## barium yttrium sulfide Ba<sub>2</sub>YS<sub>3</sub>, (010) film, thickness t ≈ 13 Å (ordered-cell indices)
PBEsol results
lattice constant a: 7.290 Å
lattice constant b: 7.437 Å
mean distance to the nearest neighbour: 2.799 Å
height between the outermost atoms: 10.80 Å

## Pt3AgZn2 (P4/mmm), (100) surface, ending in half a plane of Pt over AgZn2
r2SCAN results
tensile surface stress averaged over directions: 1.6 N/m

## Sc-Zr-Zn compound Sc<sub>2</sub>Zr<sub>2</sub>Zn (I4/mmm, tetragonal)
r2SCAN results
mean Bader basin volume (Sc): 13.7 Å³
mean Bader basin volume (Zr): 27.4 Å³
mean Bader basin volume (Zn): 25.7 Å³

## Mg2ZnO3 (C2/c)
r2SCAN+rVV10 results
shear modulus: 113 GPa
Young's modulus: 281 GPa

## Mo6Cr7 (R-3m)
HSE06 results
density of states within about 0.4 eV of the Fermi level: 0.742 states/eV per atom

## P42/mnm SnO2(100) on Cc BiScO3(010), fit 2
r2SCAN+rVV10 results
work of separation: 2.28 J/m²
shortest distance across: 2.00 Å

## Ba-Mg compound Ba<sub>5</sub>Mg<sub>2</sub> (Ibam, orthorhombic)
r2SCAN results
log moment slope with log volume: 0.47

## Mg2CdZnO4 (Cm)
LDA results
volume: 12.5 Å³/atom

## CaLaY2 (P4mm)
r2SCAN results
quadrupole coupling size (La): 12.2 MHz
highest NQR line (La): 2.62 MHz

## Y-Al compound YAl (Pm-3m, cubic)
HSE06 results
density of states within about 0.2 eV of the Fermi level: 0.270 states/eV per atom
mean Fermi velocity: 7.424 10⁵ m/s

## lanthanum cobalt rhodium phosphide La<sub>2</sub>CoRh<sub>4</sub>P<sub>3</sub> (P-4m2, tetragonal)
r2SCAN results
electrons per atom (filled shells, La 5d): 2.3
band centre from the Fermi level (filled shells, La 5d): -3.06 eV
electrons per atom (filled shells, La 4f): 0.2
band centre from the Fermi level (filled shells, La 4f): -2.26 eV
electrons per atom (filled shells, Co 3d): 7.6
band centre from the Fermi level (filled shells, Co 3d): -3.22 eV

## a-Se<sub>68</sub>Ge<sub>16</sub>Sb<sub>16</sub>
r2SCAN results
remark: a learned potential made the glass
static dielectric constant: 12.846

## C<sub>4</sub>H<sub>6</sub>N<sub>6</sub>O<sub>3</sub> (C2/c, monoclinic), at p = 2 GPa
HSE06+D3 results
lattice constant a: 12.45 Å
lattice constant b: 8.812 Å
lattice constant c: 6.629 Å
density: 1.882 g/cm³
mean distance to the nearest neighbour: 1.144 Å
shortest distance from C to its first shell of neighbours: 1.289 Å
experiment: C4H6N6O3 (C2/c): a = 12.844, b = 8.919, c = 6.988 Å (100 K, X-ray diffraction, on the paper's own axes)

## CaFe4Al8 (I4/mmm)
r2SCAN results
smallest cell that fits diamond(001) within 2%: 63 Å²
strain at the best simple match to diamond(001): 18.7 %

## tetragonal WBaO<sub>4</sub>
AM05, under hydrostatic pressure results
bulk modulus: 57 GPa
experiment: bulk modulus 57 GPa

## δ-Ni<sub>2</sub>Si(001) grown on hexagonal Ru(0001), fit 2
r2SCAN+rVV10 results
work of separation: 4.52 J/m²
shortest distance across: 2.34 Å
contact potential: -0.0355 eV

## Ti-Au compound TiAu<sub>4</sub> (I4/m, tetragonal)
r2SCAN results
field gradient Vzz (Ti): -0.81 ×10²¹ V/m²
field gradient's asymmetry (Ti): 0.00
quadrupole coupling size (Ti): 4.83 MHz
highest NQR line (Ti): 1.04 MHz

## iron aluminum oxide FeAl<sub>2</sub>O<sub>4</sub> (I4<sub>1</sub>/amd, tetragonal)
r2SCAN results
theoretical band gap: 0.76 eV

## Fm-3m NiSi2(111) on R-3m KNdTe2(10-14)
r2SCAN+rVV10 results
shortest distance across: 2.62 Å
interface dipole: 0.63 eV

## Cs<sub>3</sub>N<sub>4</sub>H<sub>12</sub>F<sub>3</sub> (I-43d, cubic)
r2SCAN results
energy above hull: 0.0 meV/atom
cohesive energy: 3.40 eV/atom
density: 3.21 g/cm³

## rubidium barium neptunium sulfide RbBaNpS<sub>4</sub> (I4mm, tetragonal)
r2SCAN+rVV10 shifted to the HSE06 gap results
theoretical onset above band gap: 0.04 eV
onset of direct absorption at 10 per μm: 1.72 eV
direct absorption at 589 nm: 16 per μm
efficiency of an ideal solar cell 0.5 μm thick by direct absorption: 30.4 %

## Zr-Cu-Au-Al compound Zr<sub>2</sub>CuAu<sub>3</sub>Al<sub>2</sub> (P3m1, trigonal)
r2SCAN results
permittivity at 633 nm (ε1): 8.9
permittivity at 633 nm (ε2): 21

## Sc-Ni compound Sc<sub>5</sub>Ni<sub>2</sub> (C2/c, monoclinic)
r2SCAN results
shear modulus: 23.9 GPa
Young's modulus: 64.9 GPa
Poisson ratio: 0.36
density: 4.04 g/cm³
hydrostatic bulk modulus: 74.9 GPa
universal anisotropy index: 0.33

## hexagonal TiB<sub>2</sub>(0001) grown on orthorhombic Sb<sub>2</sub>S<sub>3</sub>(100)
r2SCAN+rVV10 results
shortest distance across: 2.33 Å
interface dipole: -0.54 eV